## NbMoN2 (space group P6_3/mmc)
RPBE results
mean atomic volume: 10.7 Å3/atom

## wurtzite AlN, +2% (0001) biaxial strain
MEAM (force field) results
mean atomic volume: 10.6 Å3/atom
expt.: unstrained AlN (P63mc): volume = 10.43 Å³/atom (diffraction)